compound & symmetry & system & functional & remark & result & experiment \\
\hline
AsCa$_3$N & Pm$\bar{3}$m, no. 221 & - & r2SCAN+rVV10 & - & formation energy -1.32 eV atom⁻¹ & - \\
ClIPd & P2$_1$2$_1$2, no. 18 & - & rev-vdW-DF2 & - & net magnetization 0.00 μB/atom & - \\
wurtzite BeO & - & pressure: 12 GPa & HSE06@PBE & - & calculated smallest direct gap 10.08 eV & BeO (P63mc) at ambient pressure: band gap 10.6 eV \\
rocksalt SeSr & - & - & hybrid DFT (HSE06) & - & calculated bandgap 3.06 eV & optical gap 3.73 eV (NaCl type, 300 K, absorption edge) \\
Sc2RuIn & P4/mmm & - & DFT (r2SCAN) & - & formation energy -0.66 eV atom⁻¹ & - \\
GeO$_4$Sn & I4$_1$/a, no. 88 & - & DFT (PBEsol) & - & shear modulus (VRH average) 55.82 GPa; Young's modulus (Voigt–Reuss–Hill average) 152.6 GPa; elastic stiffness constant C$_{11}$ 374.3 GPa; elastic stiffness constant C$_{12}$ 168.7 GPa; elastic stiffness constant C$_{13}$ 123.2 GPa & - \\
lithium hafnium molybdenum oxide (Li$_2$HfMoO$_6$) & R3, no. 146 & - & DFT (PBE) & - & ε(0) 38.2 & - \\
Ca$_2$Cl$_2$Se & P$\bar{3}$m1, no. 164 & - & G0W0 with the Bethe-Salpeter equation (from r2SCAN) & - & lowest direct exciton energy (G0W0+BSE) 5.41 eV; calculated E$_b$ of the optical-gap exciton 0.86 eV & - \\
potassium magnesium tin oxide (K$_2$MgSnO$_4$) & I$\bar{4}$, no. 82 & - & DFT (r2SCAN) & - & D$_{calc}$ 3.52 g/cm3; ΔE vs. competing phases 48 meV/atom; cohesive energy 4.29 eV atom⁻¹ & - \\
protactinium technetium silicide (PaTc$_2$Si) & Fm$\bar{3}$m, no. 225 & - & PET-OMat & - & temperature derivative of pressure at constant volume and 300 K from a machine-learned interatomic potential 6.07 MPa/K & - \\
AlB2-type B$_2$Zr & - & -0.5% (10$\bar{1}$0) biaxial strain & DFT (PBE) & - & mean density of states in a window of roughly ±0.2 eV centred on E$_F$ 0.103 states/eV per atom & - \\
SiO2 & R-3m & - & r2SCAN+rVV10 & - & D$_{calc}$ 2.30 g/cm3; cohesive energy 6.52 eV atom⁻¹ & SiO2 (amorphous, fused quartz): density 2200 kg/m³ (298 K); SiO2 (α-tridymite): cohesive energy 6.3675 eV per atom (0 K) \\
tungsten molybdenum sulfide (WMoS$_4$) & - & 2D sheet & TPSS & - & IP 5.85 eV & - \\
O$_5$SeY$_2$ & Cmc2$_1$, no. 36 & - & r2SCAN+rVV10 & - & net magnetization 0.00 μB/atom & - \\
Ni-Sn compound Ni$_9$Sn & P4/mmm, no. 123 & double counting: fixed, kelvin: 600 & PBEsol+DMFT at 600 K with a fixed double counting & - & smaller of the magnetic-ion shares of the valence and conduction band edge states in DMFT, taken as 0 when no gap exists or a wide band sets it 0.0 % & - \\
BiC$_2$LiO$_6$ & Pmn2$_1$, no. 31 & - & DFT (r2SCAN) & - & formation energy -1.54 eV atom⁻¹ & - \\
barium sulfide (BaS) & P6$_3$/mmc, no. 194 & - & DFT (r2SCAN) & - & m*$_{DOS}$,e 1.23 m₀; electron effective mass in the lightest direction 0.46 m₀; electron effective mass in the heaviest direction 0.58 m₀; energy separation to the next conduction band at the CBM 0.53 eV; valence-band DOS effective mass 0.96 m₀; smallest principal effective mass of holes 0.47 m₀ & - \\
SrCaH2Br2 & P4mm & - & DFT (r2SCAN) & - & bulk modulus B 27 GPa & - \\
Ge2P2S6 & Pc & - & DFT (r2SCAN) & - & r2SCAN electronic dielectric constant 6.34 & - \\
LuAgO2 & P63/mmc & - & r2SCANh & - & calculated bandgap 3.34 eV & - \\
vanadium oxide (V$_2$O$_3$) & P2$_1$/m, no. 11 & - & r2SCAN+U & - & volume 13.2 Å³ per atom & V2O3 (R-3c): volume 9.88 Å³/atom (diffraction) \\
AsGaInN(11$\bar{2}$0) surface & P3m1, no. 156 & t$_{film}$ = 5.6 Å & RPBE+D3 & - & surface electron affinity (EA) 4.32 eV & - \\
Bi$_2$PoS$_4$Ti$_2$ & P$\bar{6}$m2, no. 187 & - & r2SCAN+D4 & the magnetic order is undecided & max. atomic moment 0.28 Bohr magnetons; saturation magnetization 0.02 T; abs(P(E$_F$)) 7 %; energy gain of the FM state over the most stable alternative spin configuration 0.0 meV per magnetic atom & - \\
hcp Sc & P63/mmc & - & PET-OMAD-S (machine-learned potential) & - & elastic stiffness constant C$_{44}$ 25.98 GPa; Poisson's ratio ν$_H$ in the Hill approximation 0.278; polycrystalline longitudinal sound velocity 5.095 km s⁻¹; transverse acoustic velocity v$_T$ in polycrystalline form 2.826 km s⁻¹; Θ$_D$ (elastic) 326.6 K & C44 27.7 GPa (295 K, measured values compiled by Hearmon), Poisson's ratio 0.279 (α), longitudinal speed of sound 5.57 km/s, transverse speed of sound 3.07 km/s, Debye temperature 352 K (low-temperature limit (0 K)) \\
NaHgBi2 & P4/mmm & - & r2SCAN+rVV10 & - & net magnetization 0.00 μB/atom & - \\
AlB2-type B$_2$Nb & P6/mmm, no. 191 & uniaxial strain ε = +1% along [11$\bar{2}$0] & PET-MAD-S 1.6 (machine-learned potential) & - & volume 9.4 Å³ per atom & - \\
potassium gallium fluoride (KGa$_2$F$_7$) & I4/mmm, no. 139 & - & DFT (r2SCAN) & - & D$_{calc}$ 4.56 g/cm3; cohesive energy 4.10 eV atom⁻¹ & - \\
INaSnTe & P4/nmm, no. 129 & - & hybrid DFT (HSE06) & - & calculated bandgap 0.69 eV & - \\
rhombohedral Al$_4$C$_3$ & R$\bar{3}$m, no. 166 & uniaxial strain ε = +1.5% along [0001] & DFT (PBEsol) & - & average transverse strain -0.170 % & - \\
Ga$_2$In$_2$SeTe$_3$ & Fmm2, no. 42 & pressure: 4.5 GPa & MACE-MPA-0 (machine-learned potential) & - & volume 26.6 Å³ per atom & - \\
Sc2FeSi2 & C2/m & - & DFT (r2SCAN) & - & D$_{calc}$ 4.07 g/cm3; ΔE vs. competing phases -7 meV/atom; density of states at the Fermi level 0.39 per eV per atom & - \\
LaNi4Al & Cmmm & (100) surface, no spin & DFT (r2SCAN) & - & surface formation energy 1.70 J m-2 & - \\